First-principles data

Ta2NbMo3C3 in P3m1, trigonal / PBEsol / frequency of the lowest Γ-point optical mode (negative values denote imaginary frequencies) 64.38 1/cm / e-ph resistivity at 300 K (I ∥ ab) 13.30 micro-ohm cm / c-axis electron-phonon resistivity at 300 K 11.71 micro-ohm cm / e-ph coupling constant 0.319 / electron mean free path (EMFP) at 300 K 9.603 nm
BaHgSe2 in Amm2, orthorhombic, uniaxial strain ∥ [100]: +2% / HSE06 / calculated E_g 1.85 eV [measured: unstrained BaHgSe2 (Pmc21): band gap = 1.56 eV (optical diffuse reflectance spectroscopy)]
Hf2Pt2AlSb in I-42d, tetragonal / r2SCAN / B/G 2.13 / v_l 4.51 km s⁻¹ / transverse acoustic velocity 2.42 km s⁻¹ / v_m 2.71 km s⁻¹ / θ_D 294 K / minimum lattice thermal conductivity κ_min 0.70 W/m·K
GaAlSb2 in P-4m2, tetragonal, temperature: 300, mass of: Ga, mass: 114.8 / Boltzmann equation in r²SCAN+rVV10, with Ga's mass set to 114.8 / relative coherence contribution to the lattice thermal conductivity at 300 K (BTE, r2SCAN, one element's mass changed) 0.00 % / 4-phonon to total scattering rate ratio τ_4ph⁻¹/τ_tot⁻¹ for heat-carrying modes with one element's mass rescaled (phonon BTE, r2SCAN, 300 K) 14.0 % / phonon MFP at 50% κ_L accumulation at 300 K from the r2SCAN BTE with the atomic mass of one element modified 246.1 nm / κ_ph,a (300 K, r2SCAN BTE, modified mass for one atomic species) 23.74 W/m·K / phonon thermal conductivity along the b axis at T = 300 K from r²SCAN Boltzmann transport calculations with the mass of one atomic species modified 23.74 W/m·K / lattice thermal conductivity along the c axis at 300 K (BTE, r2SCAN, one element's mass modified) 20.24 W/m·K
Fe2Rh3Pt3 in Pmmm / r2SCAN / ω_p 5.41 eV / rms Fermi velocity ⟨v_F²⟩^(1/2) 5.20 ×10⁵ m/s / ρλ 9.49 ×10⁻¹⁶ Ω m² / ω_p,min 5.36 eV / ħω_p (max) 5.45 eV / best-axis ρλ 9.38 ×10⁻¹⁶ Ω m²
Fe2Ir in C2/m / r2SCAN / saturation magnetisation μ_0M_s 2.01 T / electron spin polarisation at ε_F -30 %
Ca2MgAu4Zn3 in P-4m2, tetragonal / r2SCAN / Ca 3d PDOS at E_F (states/eV/Ca atom) 0.44 / Au 5d PDOS at E_F (states/eV/Au atom) 0.053 / Zn 3d PDOS at E_F (states/eV/Zn atom) 0.005
KLi2P in R-3m, rhombohedral / PBEsol / bulk elastic modulus 24 GPa
Y4MgRh5 in P4/mmm, tetragonal / r2SCAN / unscreened Drude plasma energy 4.34 eV / unscreened plasma energy (minimum over polarisation directions) 4.21 eV / energy of the lowest plasmon mode 11.27 eV / −Re(ε)/Im(ε) at a wavelength of 633 nm 0.46 / α_s (opaque sample) 40 % / visible light transmission (VLT) through a 10 nm film 42 %
Y4Pt3Ga in Pmm2, orthorhombic / r2SCAN / second-order elastic constant C11 123 GPa / second-order elastic constant C12 82.7 GPa / second-order elastic constant C13 71.3 GPa / second-order elastic constant C22 136 GPa / second-order elastic constant C23 89.3 GPa / second-order elastic constant C33 153 GPa
Sr3AlSi3 in C2/m, monoclinic / r2SCAN (remark: metallic, and in good metals electrons carry most of the heat) / B/G 1.38 / v_l 5.06 km s⁻¹ / transverse acoustic velocity 3.07 km s⁻¹ / v_m 3.39 km s⁻¹ / θ_D 340 K / minimum lattice thermal conductivity κ_min 0.71 W/m·K
Mg14ZrNi in P-6m2, hexagonal / r2SCAN / real part of the dielectric constant at a wavelength of 633 nm -19 / imaginary permittivity ε″ at 633 nm 21
CuAu-I ordered InGaAs2 in P-4m2, S on As's site next to a vacancy of In, an ordered alloy / r2SCAN / lowest energy found relative to the nearest-neighbour configuration for defects 4.8 Å apart in charge state -2 0.45 eV / lowest energy found relative to the nearest-neighbour configuration for defects 4.91 Å apart in charge state -2 0.48 eV
Tc2P3 in C2/m, monoclinic, hole transport / HSE06 with spin–orbit coupling / absolute Seebeck coefficient S(T = 300 K) at doping level N = 1e+18 cm⁻³ 2 μV K⁻¹ / absolute Seebeck coefficient S(T = 300 K) at doping level N = 1e+19 cm⁻³ 2 μV K⁻¹ / absolute Seebeck coefficient S(T = 300 K) at doping level N = 1e+20 cm⁻³ 2 μV K⁻¹ / absolute Seebeck coefficient S(T = 300 K) at doping level N = 1e+21 cm⁻³ 1 μV K⁻¹
TiAu2 in I4/mmm, tetragonal / HSE06 (remark: doubtful) / average volume per atom 17.0 Å³ per atom [measured: volume = 16.74 Å³/atom (diffraction)]
CuPd5Se8 in F-43m, cubic / r2SCAN / reflectance (λ = 450 nm) 55 % / reflectance (λ = 550 nm) 59 % / reflectance (λ = 633 nm) 58 % / reflectance (λ = 650 nm) 59 %
BiAl(BO3)2 in R-3 / HSE06 / calculated direct band gap 5.80 eV / calculated band gap including spin-orbit coupling 4.48 eV / crystal density 5.77 g/cc
Nowotny–Juza LiCdP / PET-OMAD-S (machine-learned potential) / speed of sound (longitudinal, polycrystalline) 4.873 km s⁻¹ / shear sound speed (polycrystalline) 2.834 km s⁻¹ / Debye temperature derived from elastic moduli 354.9 K
delafossite AgInO2 in R-3m, rhombohedral / r2SCAN / average electron effective mass 0.33 m_e
La3CuO6 in P2/m, monoclinic / Boltzmann equation in the hybrid HSE06 / HSE06 BTE fraction of phonon thermal conductivity arising from intermode tunneling at 300 K 7.19 % / κ_lat anisotropy (most conductive over least conductive direction) at T = 300 K in HSE06 1.3 / HSE06 lattice thermal conductivity along the least conductive direction at 300 K 4.20 W/m·K / mean relative phonon linewidth at 300 K (HSE06) 2.5 % / average κ_L at 300 K (HSE06, BTE) 4.93 W/m·K
Ba3Sr4O7 in Immm, orthorhombic, Ba_i / r²SCAN with HSE06 band edges (remark: further charges may be stable) / trap level E_t − E_v (+1/+2) 3.80 eV / trap depth E_c − E_t (+1/+2) 0.06 eV / trap level E_t − E_v (0/+1) 3.85 eV / trap depth E_c − E_t (0/+1) 0.00 eV
Mn6Rh5Ga in Cmmm / r2SCAN / crystal density 9.18 g/cc / energy above the convex hull of competing phases 4 meV atom⁻¹ / cohesive energy (E_coh) 4.61 eV atom⁻¹ / total density of states (TDOS) at E_F 0.47 per eV per atom
chalcopyrite ZnSnP2 in I-42d, tetragonal / GLLB-SC / calculated direct gap E_g,dir 1.651 eV [measured: band gap = 1.66 eV]
F in I4/m, tetragonal, P = 2 GPa / vdW-DF-cx / average electron effective mass 2.88 m_e
K2Mn(SO4)2·2H2O in P-1, triclinic / r2SCAN / calculated E_g 3.97 eV
KLa4Zn2GeAsO5 in P21/m / r2SCAN / bulk elastic modulus 72 GPa
Li2V6O15 in C2/m / r²SCAN+U / saturation magnetisation μ_0M_s 0.090 T / electron spin polarisation at ε_F 100 %
glassy Hf22.8Al5.5Zr4.2Lu2.1O65.4 / r2SCAN (remark: a learned potential made the glass) / static k value 18.240
Pd3Si in C2/m, monoclinic / r2SCAN / bulk elastic modulus 163 GPa
high-temperature clinoenstatite (MgSiO3), O_i, growth conditions most conducive to defect formation / r²SCAN with HSE06 band edges / ΔE_f(q = +1) with the Fermi energy at the VBM 2.12 eV / ΔE_f(q = 0) with the Fermi energy at the VBM 3.27 eV / ΔE_f(q = -1) with the Fermi energy at the VBM 6.03 eV / ΔE_f(q = -2) with the Fermi energy at the VBM 9.14 eV
CHN5O3 in Cc, monoclinic / r²SCAN+rVV10 / shortest H–O bond length 1.02 Å / shortest N–O bond length 1.22 Å / NN N–N separation 1.31 Å / shortest C–N bond length 1.32 Å
C7H6ClNS in P-1, triclinic / r²SCAN+rVV10 / valence-band separation E_v1 − E_v2 0.03 eV